{"formula": "amorphous Si78Ca22 oxynitride with 65% N", "xc": "r2SCAN", "remark": "a learned potential made the glass", "static dielectric constant": 9.548}
{"formula": "Hg2CdTeSe2", "sg": "Cmc21", "case": "(100) surface, ending in HgSe over CdTe", "xc": "r²SCAN+rVV10", "outer atoms move out from slab middle (Se) [Å]": 0.11, "outer atoms move out from slab middle (Hg) [Å]": -0.52}
{"formula": "Al₃SrSi", "sg": "I4mm", "xc": "r2SCAN", "bulk modulus [GPa]": 61}
{"formula": "Ni3Rh4Ir2", "sg": "C2/m", "xc": "r2SCAN", "sizes of spin moments (with spin-orbit coupling, Ir) [μB]": 0.16, "net spin moment (with spin-orbit coupling) [μB per formula unit]": 3.90}
{"formula": "SnZn₃Rh₄", "sg": "R-3m", "xc": "r2SCAN", "remark": "metallic, and in good metals electrons carry most of the heat", "bulk over shear modulus": 2.32, "longitudinal sound speed [km/s]": 5.32, "transverse sound speed [km/s]": 2.78, "mean sound speed [km/s]": 3.11, "Debye temperature [K]": 384, "minimum lattice thermal conductivity [W/(m K)]": 1.0}
{"formula": "Y3ScAs4", "sg": "P2/c", "xc": "r2SCAN", "mean Bader charge (Y) [e]": 1.82, "mean Bader charge (Sc) [e]": 1.71, "mean Bader charge (As) [e]": -1.79}
{"formula": "PdSr", "sg": "Cmcm", "case": "holes in the valence band", "xc": "r²SCAN + spin-orbit coupling", "remark": "The undoped crystal's own electrons and holes change the coefficient by 10 μV/K or more up to 10²¹ per cm³ at 300 K, up to 10²¹ at 600 K and up to 10²¹ at 900 K, and the second set's often at heavier doping and lower temperature too. Those values, of which some even have their sign reversed, hang on the overlap, and on giving electrons and holes the same relaxation time", "Seebeck coefficient at 300 K (doping 1e+18 per cm³) [μV/K]": -2, "Seebeck coefficient at 300 K (doping 1e+19 per cm³) [μV/K]": -2, "Seebeck coefficient at 300 K (doping 1e+20 per cm³) [μV/K]": 6, "Seebeck coefficient at 300 K (doping 1e+21 per cm³) [μV/K]": 33}
{"formula": "Sn₃PdBa", "sg": "I4mm", "xc": "r2SCAN", "resistivity at 300 K (a) [μΩ cm]": 17, "resistivity at 300 K (c) [μΩ cm]": 28}
{"formula": "Cu2Ge3O8", "sg": "C2/m", "xc": "r²SCAN+U+rVV10", "formation energy [eV per atom]": -1.53}
{"formula": "GaMnAu₄", "sg": "Cmmm", "xc": "r2SCAN", "longitudinal speed of sound in a polycrystal [km/s]": 3.225, "transverse speed of sound in a polycrystal [km/s]": 1.174, "elastic Debye temperature [K]": 155.1}
{"formula": "FrIn2Cl3", "sg": "I4/mmm", "xc": "HSE06+BSE", "binding energy of the lowest direct exciton [eV]": 0.566}
{"formula": "AlInCu₂S₄", "sg": "I-42m", "case": "uniaxially strained by -1.5% along [001]", "xc": "HSE06", "lowest optical phonon at the zone centre (negative if imaginary) [cm⁻¹]": 74.95}
{"formula": "C₂₀H₁₂Ag₂O₄", "sg": "C2/c", "xc": "HSE06", "calculated band gap [eV]": 3.72}
{"formula": "UBr2F2", "sg": "C2/m", "xc": "r²SCAN+rVV10 shifted to the HSE06 gap", "refractive index at 589 nm (along b)": 1.68, "refractive index at 589 nm (at 43° from a)": 1.75, "refractive index at 589 nm (at 43° from c)": 2.03}
{"formula": "PtV₃", "sg": "Pm-3m", "xc": "PET-OMAD-S (machine-learned potential)", "formation energy [eV per atom]": -0.24}
{"formula": "C₄H₁₀Cl₂N₁₀Zn", "sg": "C2/c", "case": "pressurized to 16 GPa", "xc": "r²SCAN+rVV10", "lattice constant a [Å]": 11.25, "lattice constant b [Å]": 8.497, "lattice constant c [Å]": 9.800, "density [g/cm³]": 2.689, "mean distance to the nearest neighbour [Å]": 1.232, "shortest distance from Zn to its first shell of neighbours [Å]": 1.925, "experiment": "C4H10Cl2N10Zn (C2/c): a = 13.358, b = 9.694, c = 10.999 Å (single crystal, 120 K, single-crystal X-ray diffraction, on the paper's own axes)"}